Computed values

r2SCAN run on In3BN2P2 [P-4m2], +1.5% biaxial strain in the (001) plane finished: a-axis length = 3.606 Å, lattice parameter c = 10.47 Å, D_calc = 5.428 g/cm³, mean nearest-neighbor separation = 2.146 Å, d_min(B–first shell) = 2.089 Å, longest B–X distance (X = first-shell neighbor) = 2.089 Å
r2SCAN run on Ca2Ag5Al2 [P4/mmm] finished: a-axis length = 4.608 Å, lattice parameter c = 8.797 Å, D_calc = 5.987 g/cm³, mean nearest-neighbor separation = 2.759 Å
r2SCAN run on TiTaCr4 [F-43m], Zr atom occupying a Ti lattice site (Zr_Ti), 1/4 substitution finished: a-axis length = 6.893 Å, average bond length at the dopant site (16 nearest neighbors) = 2.915 Å, per-atom volume change ΔV/V0 = 1.597 %
r2SCAN run on Ru4RhAl5 [P4/mmm], Au atom occupying a Ru lattice site (Au_Ru) (site 1 of 2), 1/16 substitution finished: a-axis length = 2.987 Å, lattice parameter c = 14.94 Å, average bond length at the dopant site (8 nearest neighbors) = 2.674 Å, per-atom volume change ΔV/V0 = 0.686 %
r2SCAN run on CoPdSi [P4/nmm], Al atom occupying a Si lattice site (Al_Si), 1/8 substitution finished: a-axis length = 3.514 Å, lattice parameter c = 6.159 Å, average bond length at the dopant site (9 nearest neighbors) = 2.491 Å, per-atom volume change ΔV/V0 = 1.154 %
HSE06 run on SrHN [I4mm] finished: a-axis length = 3.780 Å, lattice parameter c = 5.996 Å, D_calc = 3.978 g/cm³, mean nearest-neighbor separation = 1.496 Å, smallest interatomic separation = 1.029 Å
PBEsol run on SO3 (sulfur trioxide) [Pnma] (remark: doubtful) finished: a-axis length = 4.950 Å, lattice parameter c = 5.386 Å, mean distance between the sulfur site and the 6 closest atoms = 1.857 Å
r2SCAN run on TiWO5 [Amm2], -1% (010) biaxial strain finished: a-axis length = 3.724 Å, unit-cell parameter b = 3.824 Å, lattice parameter c = 12.59 Å, D_calc = 5.773 g/cm³, mean nearest-neighbor separation = 1.876 Å, d_min(Ti–first shell) = 1.863 Å
r2SCAN run on alpha-tantalum hemicarbide [P-3m1] finished: a-axis length = 3.111 Å, lattice parameter c = 4.941 Å, D_calc = 14.99 g/cm³, mean nearest-neighbor separation = 2.189 Å, average distance from C to its 6 nearest neighbors = 2.189 Å; vs experimental value: a = 3.104, c = 4.941 Å (Mo2C type, pseudohexagonal), density = 15.1 g/cm³ (298 K)
r2SCAN run on AcAg2BSe3S [P1] finished: a-axis length = 6.099 Å, unit-cell parameter b = 6.173 Å, lattice parameter c = 6.183 Å, D_calc = 6.718 g/cm³, mean nearest-neighbor separation = 2.293 Å, d_min(Se–first shell) = 2.083 Å
r2SCAN run on CdHg3S2Te2 [R3m] finished: a-axis length = 4.417 Å, lattice parameter c = 43.37 Å, D_calc = 7.026 g/cm³, mean nearest-neighbor separation = 2.656 Å, smallest interatomic separation = 2.544 Å
r2SCAN run on CrMoCN [P-3m1] finished: a-axis length = 2.777 Å, lattice parameter c = 10.93 Å, D_calc = 7.918 g/cm³, mean nearest-neighbor separation = 2.069 Å, smallest interatomic separation = 2.027 Å
r2SCAN run on BaSrPt2Ge6 [Amm2], -1.5% uniaxial strain along [001] finished: a-axis length = 6.457 Å, unit-cell parameter b = 6.502 Å, lattice parameter c = 10.01 Å, D_calc = 8.301 g/cm³, mean nearest-neighbor separation = 2.678 Å, d_min(Ge–first shell) = 2.491 Å
B3LYP run on BiPS4 (bismuth thiophosphate) [Ibca] finished: a-axis length = 11.538 Å, unit-cell parameter b = 10.997 Å, lattice parameter c = 21.093 Å; vs experimental value: a = 10.601, b = 11.112, c = 19.661 Å (diffraction, on the paper's own axes)
r2SCAN run on In2BiS4 [Imma], +1.5% uniaxial strain along [010] finished: a-axis length = 7.896 Å, unit-cell parameter b = 8.225 Å, lattice parameter c = 11.23 Å, D_calc = 5.163 g/cm³, mean nearest-neighbor separation = 2.642 Å, d_min(S–first shell) = 2.581 Å
r2SCAN run on CsAg3Br6 [P1] finished: a-axis length = 7.258 Å, unit-cell parameter b = 7.334 Å, lattice parameter c = 7.713 Å
r2SCAN-L run on B2 cobalt aluminide [Pm-3m] finished: a-axis length = 2.829 Å; vs experimental value: a = 2.86 Å (CsCl type)
HSE06 run on Cs2KMoBrF5 [I4mm], +3% (001) biaxial strain finished: a-axis length = 6.905 Å, lattice parameter c = 10.58 Å, D_calc = 3.789 g/cm³, mean nearest-neighbor separation = 2.371 Å, d_min(Cs–first shell) = 3.046 Å, longest Cs–X distance (X = first-shell neighbor) = 3.046 Å
BLYP run on α-diniobium carbide [Pnma] finished: a-axis length = 11.113 Å, unit-cell parameter b = 3.140 Å, lattice parameter c = 5.029 Å
r2SCAN run on Cd2Mg2S3Se [Pmm2], under 1 GPa pressure finished: a-axis length = 4.112 Å, unit-cell parameter b = 4.121 Å, lattice parameter c = 11.52 Å, D_calc = 3.814 g/cm³, mean nearest-neighbor separation = 2.480 Å, d_min(Se–first shell) = 2.540 Å
HSE06 run on Ba2GaSe4 [P21/c] finished: a-axis length = 13.296 Å, unit-cell parameter b = 6.476 Å, lattice parameter c = 20.918 Å, unit cell parameter beta = 104.18 degrees; vs experimental value: a = 13.239, b = 6.431, c = 20.643 Å (single crystal, single-crystal X-ray diffraction, on the paper's own axes)
PBEsol run on VCo3Ni2 [C2/m] (remark: doubtful) finished: a-axis length = 7.790 Å, unit-cell parameter b = 3.470 Å, lattice parameter c = 4.924 Å, D_calc = 9.074 g/cm³, mean nearest-neighbor separation = 2.446 Å, conventional unit-cell parameter β = 108.4 degrees
PBEsol run on Ti7MnGe4 [C2/m], +0.8% (001) biaxial strain finished: a-axis length = 5.119 Å, unit-cell parameter b = 14.20 Å, lattice parameter c = 5.073 Å, D_calc = 6.155 g/cm³, mean nearest-neighbor separation = 2.557 Å, d_min(Mn–first shell) = 2.531 Å
r2SCAN run on AgCu2PSe4 [I-42m] finished: a-axis length = 5.790 Å, lattice parameter c = 10.38 Å
r2SCAN run on Lu2Ge2O7 (lutetium pyrogermanate) [C2/m] finished: a-axis length = 6.878 Å, unit-cell parameter b = 9.020 Å, lattice parameter c = 4.959 Å, D_calc = 6.709 g/cm³, mean nearest-neighbor separation = 1.832 Å, conventional unit-cell parameter β = 102.3 degrees
r2SCAN0 run on lacunar spinel GaNb4S8 finished: a-axis length = 10.034 Å; vs experimental value: a = 9.987 Å (50 K, diffraction)
r2SCAN run on TiRuRhAl [F-43m], Si atom occupying an Al lattice site (Si_Al), 1/8 substitution finished: a-axis length = 6.040 Å, average bond length at the dopant site (8 nearest neighbors) = 2.588 Å, per-atom volume change ΔV/V0 = -0.391 %
r2SCAN run on NbIrGa5 [P4/mmm], at 15 GPa finished: a-axis length = 4.069 Å, lattice parameter c = 6.323 Å, D_calc = 10.05 g/cm³, mean nearest-neighbor separation = 2.527 Å, d_min(Ga–first shell) = 2.453 Å, longest Ga–X distance (X = first-shell neighbor) = 2.877 Å
r2SCAN run on Ag3AsO4 (silver arsenate) [P-43n] finished: a-axis length = 6.144 Å; vs experimental value: a = 6.12 Å (cubic (H2_1))
PBEsol run on TaRuCoGa [F-43m], -1% (111) biaxial strain finished: a-axis length = 6.003 Å, D_calc = 12.61 g/cm³, mean nearest-neighbor separation = 2.586 Å, d_min(Co–first shell) = 2.583 Å, longest Co–X distance (X = first-shell neighbor) = 2.648 Å, strain along the (111) plane normal = 0.879 %
r2SCAN run on CaPd6Sn6 [C2/m], In atom occupying a Sn lattice site (In_Sn) (site 2 of 3), 1/12 substitution finished: a-axis length = 10.56 Å, unit-cell parameter b = 9.884 Å, lattice parameter c = 5.733 Å, average bond length at the dopant site (6 nearest neighbors) = 2.791 Å, per-atom volume change ΔV/V0 = -0.141 %
r2SCAN run on AgCuCl6 [R-3], at 1.5 GPa finished: a-axis length = 6.002 Å, lattice parameter c = 16.30 Å, D_calc = 3.763 g/cm³, mean nearest-neighbor separation = 2.334 Å, d_min(Cl–first shell) = 2.317 Å, longest Cl–X distance (X = first-shell neighbor) = 2.457 Å